{"formula": "Ti2BC", "sg": "C2/m, no. 12", "case": "pH: 7", "xc": "a Pourbaix diagram (r2SCAN, with tabulated energies of ions and oxides)", "driving force to decompose in water at pH 7 and 1.23 V [eV per atom]": 6.42, "share of its atoms other than O and H that dissolve or leave as gas at pH 7 and 1.23 V [%]": 50, "volume of the solids with oxygen that it turns into at pH 7 and 1.23 V, over its own": 1.5}
{"formula": "LiHg2AlO4", "sg": "P2/c", "case": "pH: 7", "xc": "a Pourbaix diagram (r2SCAN, with tabulated energies of ions and oxides)", "driving force to decompose in water at pH 7 and 1.23 V [eV per atom]": 0.22, "share of its atoms other than O and H that dissolve or leave as gas at pH 7 and 1.23 V [%]": 75}